Sr2FeMoO6 (double perovskite, I4/mmm, Z = 2, single crystal, 298 K, X-ray diffraction) was studied experimentally, and its volume of the conventional unit cell equals 245.3 Å³.
As measured, VTe2 (C2/m, 6 atoms per cell, diffraction) is found to have a volume of the conventional unit cell of 146.8 Å³.
KAu5 (P6/mmm, 6 atoms per cell, diffraction) was studied experimentally, and its volume of the conventional unit cell equals 124.5 Å³.
H8C4SN2O (P21/c, 64 atoms per cell, 298 K, diffraction) was studied experimentally, and its volume of the conventional unit cell equals 658.8 Å³.
TbCrO4 (I41/amd, 24 atoms per cell, diffraction) was studied experimentally, and its volume of the conventional unit cell equals 323.6 Å³.
As measured, SiH12C4O3 (P21/c, 80 atoms per cell, 100 K, diffraction) is found to have a volume of the conventional unit cell of 726.1 Å³.
GaPt2 (Pmma, Z = 8, diffraction) was studied experimentally, and its volume of the conventional unit cell equals 352.2 Å³.
Be (P63/mmc, 2 atoms per cell, 298 K, diffraction) was studied experimentally, and its volume of the conventional unit cell equals 16.22 Å³.